With r2SCAN+rVV10, we obtain for hexagonal Sr4OCl6 in P63mc, #186 an E_f of -3.0 eV/atom.
With AM05, we obtain for orthorhombic W6TaTi in Amm2, #38 an atomic volume of 16 Å3/atom.
With DFT-r2SCAN, we obtain for rhombohedral Sn4ZnRh2 in R-3m, #166 a G of 31.9 GPa, an elastic modulus of 85.7 GPa, a Poisson's ratio of 0.34, a density of 8.50 g cm⁻³, a bulk modulus B of 90.5 GPa and a universal anisotropy of 0.57.
With DFT-r2SCAN, we obtain for HfTiIr in Imma a 5d-projected electron count per Hf site in the occupied bands of 3.0, a mean energy of the filled hafnium 5d states measured from the Fermi level of -2.09 eV, a 3d-projected electron count per Ti site in the occupied bands of 2.9, a mean energy of the filled titanium 3d states measured from the Fermi level of -1.94 eV, a 5d-projected electron count per Ir site in the occupied bands of 7.9 and a mean energy of the filled iridium 5d states measured from the Fermi level of -3.47 eV.
Calculations on orthorhombic RaSiN2 in Cmce, #64 with DFT-r2SCAN yield a ΔE(VB1–VB2) of 0.00 eV.
With r2SCAN+rVV10, we obtain for tetragonal Ca2Sr2As2O in I4/mmm, #139 a mean onsite force constant of the strontium atoms of 68 N/m, a mean onsite force constant of the calcium atoms of 114 N/m, a mean onsite force constant of the arsenic atoms of 79 N/m and a mean onsite force constant of the oxygen atoms of 121 N/m.
Calculations on the (110) surface of Ta2MnRu in P4/mmm (4.3 Å film) with LDA (VWN) yield a near-Fermi-level density of states (DOS, window half-width ≈ 0.2 eV) of 0.940 states/eV per atom and a maximum spin magnetic moment on a single atom of 0.000 μ_B.
With DFT-r2SCAN, we obtain for monoclinic Mo2TiScC3 in Cm, #8 an atomic volume of 12 Å3/atom.
Calculations on tetragonal YbPO4 in I41/amd, #141 with rVV10 yield a site-resolved spin magnetic moment of Yb of 0.84 μ_B.
With DFT-r2SCAN, we obtain for AgCr2S4 in Fd-3m (at 600 K) a median free path of the heat carriers of 30 nm, a median heat-carrier speed of 2.2 km s⁻¹ and a median relaxation time of heat-carrying phonons of 12 ps.
With DFT-r2SCAN, we obtain for YPdAl11 in C2/m an Y 4d contribution to N(EF) in states per eV per Y atom of 0.74, a Pd 4d contribution to N(EF) in states per eV per Pd atom of 0.21 and an Al 3p contribution to N(EF) in states per eV per Al atom of 0.25.
With DFT-r2SCAN, we obtain for orthorhombic Co2TaZr in Amm2, #38 a density of states at the Fermi energy of 0.73 per eV per atom.
With r2SCAN+rVV10, we obtain for Pbcn W2C(010) on C2/c Ta2O5(110) (remark: this method failed a lab check: work of separation) a work of separation of 2.08 J m-2.
With DFT-r2SCAN, we obtain for Y3Bi2Te in I4/mmm an incompressibility of 61 GPa.
With DFT-r2SCAN, we obtain for hexagonal Cu2Yb in P63/mmc, #194 an incompressibility of 85 GPa.
With DFT-r2SCAN, we obtain for rhombohedral NiCo2Fe3Si2 in R3m, #160 an E_f of -0.4 eV/atom.
With DFT-r2SCAN, we obtain for orthorhombic InZn10Mg in Pmmm, #47 an imaginary part of the dielectric constant due to interband transitions at 3 eV of 9.5 and an imaginary part of the dielectric constant due to interband transitions at 5 eV of 1.7.
With rVV10, we obtain for tetragonal BiScO2I2 in P4mm, #99 a frequency of the lowest Γ-point optical mode (negative values denote imaginary frequencies) of 19.08 cm⁻¹.
Calculations on LaMgSn2 in I-42m with HSE06 with spin–orbit coupling yield an undoped electrical conductivity over relaxation time along the a axis at room temperature of 78 ×10¹⁸ per Ω m s, an undoped electrical conductivity over relaxation time along the a axis at 600 K of 80 ×10¹⁸ per Ω m s, an undoped electrical conductivity over relaxation time along the a axis at 900 K of 83 ×10¹⁸ per Ω m s, an undoped electrical conductivity over relaxation time along the c axis at room temperature of 47 ×10¹⁸ per Ω m s, an undoped electrical conductivity over relaxation time along the c axis at 600 K of 48 ×10¹⁸ per Ω m s and an undoped electrical conductivity over relaxation time along the c axis at 900 K of 49 ×10¹⁸ per Ω m s.
With WC, we obtain for orthorhombic ZnCaSO in Pmm2, #25 a calculated band gap of 1.9 eV. Experimentally, ZnCaSO (P63mc) has a band gap of 3.7 eV (experimental value quoted from Sambrook et al. 2007).
With r2SCAN with HSE06 band edges, we obtain for the point defect N_O in tetragonal SiO2 in I-42d, #122 a zero-phonon line (ZPL) for hole capture at q = -1 of 4.00 eV, a Franck–Condon shift for hole capture at charge -1 of 1.29 eV, a ⟨ħω⟩ (h⁺ capture, initial q = -1) of 102 meV, a lower limit on the Huang–Rhys factor for hole capture by a center of charge -1 of 12.6, a classical barrier height Eb for nonradiative h⁺ capture at q = -1 of 1.43 eV and a PL band maximum ħω_max for radiative capture of a VBM hole in charge state -1 of 2.71 eV.
Calculations on cubic TiBr4 with vdW-DF2 yield an E_f of -1.3 eV/atom. In experiments on it, the formation enthalpy is -618 kJ/mol, or -1.28 eV/atom (298.15 K).
With MACE-MPA-0 (machine-learned potential), we obtain for orthorhombic Hf2TeSe in Pmc21, #26 (remark: doubtful: it relaxed to a cell whose proportions differ from the given one's by over 8%) an E_f of -0.8 eV/atom.
Calculations on Ba7Pd(BO3)6 in R-3 (at 300 K) with DFT-r2SCAN yield a κph of 1.4 W/(m·K), an isotopically pure lattice thermal conductivity of 1.4 W/(m·K), a lattice thermal conductivity at a grain size of 100 nm of 1.2 W/(m·K), a phonon thermal diffusivity Dph of 0.71 mm²/s, a ρc_v of 1.96 MJ/(m³ K) and an anharmonic phonon linewidth as a percentage of phonon frequency (weighted by heat capacity) of 2.8.